Calculated properties

With r2SCAN, we obtain for tetragonal ZnSi2As2 (I41/amd) a ρ of 4.24 g/cm^3, an energy above the convex hull of competing phases of 48 meV atom⁻¹ and an atomization energy per atom of 3.49 eV atom⁻¹. With r2SCAN+D4, we obtain for NiAs-type ZrTe a ρ of 7.60 g/cm^3, an energy above the convex hull of competing phases of 82 meV atom⁻¹ and a total density of states (TDOS) at EF of 0.37 per eV per atom. Experimentally, KTaO3 (Pm-3m) has a volume of 12.69 Å³/atom (298 K, diffraction). Calculations on KTaO3 (Cmcm) with PBEsol yield a cell volume per atom of 19.8 Å³/atom. Calculations on orthorhombic AgZnGaTe3 (C2221) with a fit to the RPA's screening (on r2SCAN's bands) yield a range-separation parameter of the model dielectric function of 1.16 Å⁻¹. With r2SCAN+rVV10, we obtain for trigonal CsSc(SO4)2 (P-3) a cell volume per atom of 15.8 Å³/atom. Calculations on monoclinic Rb2UBr6 (C2/m) with r2SCAN+rVV10 yield a ρ of 4.60 g/cm^3, an energy above the convex hull of competing phases of -47 meV atom⁻¹ and an atomization energy per atom of 3.69 eV atom⁻¹. With PBE+D3(BJ), we obtain for beta-ReCl4 (P2/c) (+2% uniaxial strain along [001], other dimensions held) a theoretical bandgap energy of 0.31 eV. Experiment gives CdSe (wurtzite, P63mc) at ambient pressure an electron mass of 0.13 m_e (300 K). With GLLB-SC, we obtain for hexagonal CdSe (under 2 GPa) an average electron effective mass of 0.10 m_e. Calculations on Mg3AlN3 (P2/m) with r2SCAN yield a net magnetic moment μ of 0.00 Bohr magnetons per atom. In experiments on VSe (P63/mmc), the volume is 16.59 Å³/atom (diffraction). With r2SCAN, we obtain for hexagonal VSe (P63/mmc) (remark: not the ground state; doubtful) a cell volume per atom of 19.3 Å³/atom. Calculations on orthorhombic NaLiZnSe2 (Amm2) with DD-r2SCANH with spin-orbit coupling yield a minimum direct energy gap less the fundamental gap with the dielectric-dependent hybrid DD-r²SCANH of 0.02 eV. With r2SCAN+D4, we obtain for alpha-CuAlCl4 a net magnetic moment μ of 0.00 Bohr magnetons per atom. Calculations on hexagonal NaCuMnTe2 (P-6m2) with HSE06 yield a theoretical minimum vertical gap between the valence and conduction bands of 1.65 eV. With r2SCAN0, we obtain for trigonal NaCaY2F9 (P-3) a theoretical minimum vertical gap between the valence and conduction bands of 11.59 eV, a ρ of 4.26 g/cm^3 and an energy above the convex hull of competing phases of 0 meV atom⁻¹. Calculations on orthorhombic Ca3CCl2 (Immm) with r2SCAN+rVV10 yield a formation enthalpy of -1.43 eV atom⁻¹. With r2SCAN+rVV10, we obtain for rhombohedral Pb2ZrTiO6 (R3) a ρ of 8.11 g/cm^3, an energy above the convex hull of competing phases of 24 meV atom⁻¹ and an atomization energy per atom of 6.09 eV atom⁻¹. With r2SCAN, we obtain for rhombohedral Li4SeBr2 (R3m) a high-frequency dielectric constant of 3.19. With r2SCAN+D4, averaged at 300 K, we obtain for rhombohedral TiS2 (R-3m) an average hole effective mass of 0.25 m_e. With r2SCAN, we obtain for Ca3Cd(TeO3)4 (P-1) a formation enthalpy of -1.88 eV atom⁻¹. With r2SCAN+U, we obtain for tetragonal Cr2ClF5 (I41md) a maximum altermagnetic spin splitting of 0.27 eV, an average AM spin splitting of 0.050 eV and an energy of the lowest non-altermagnetic order relative to the lowest altermagnetic order of 5.6 meV per magnetic atom. Experiment gives unstrained TiO2 (rutile, P42/mnm) a smallest direct gap of 3.2 eV. With GW (G0W0@PBE), we obtain for rutile TiO2 (P42/mnm) (+0.75% (001) biaxial strain) a theoretical minimum vertical band gap of 3.273 eV. Calculations on a 2D form of AsSbSe2Te with LDA yield a theoretical minimum vertical band gap of 0.873 eV. Experimentally, bulk AlAs (F-43m) has a band gap of 2.17 eV (300 K, indirect). Calculations on the zinc-blende AlAs (110) surface (F-43m) (slab thickness = 8.1 Å) with PBE yield a theoretical bandgap energy of 1.16 eV. With PBE, we obtain for cubic FeBe3 (Pm-3m) a largest atomic magnetic moment of 1.58 μB, a magnetic polarization J of 0.54 T, a magnitude of the spin polarisation P at the Fermi energy of 33 % and a lowest energy among non-FM spin configurations, referenced to FM of 114 meV per magnetic atom.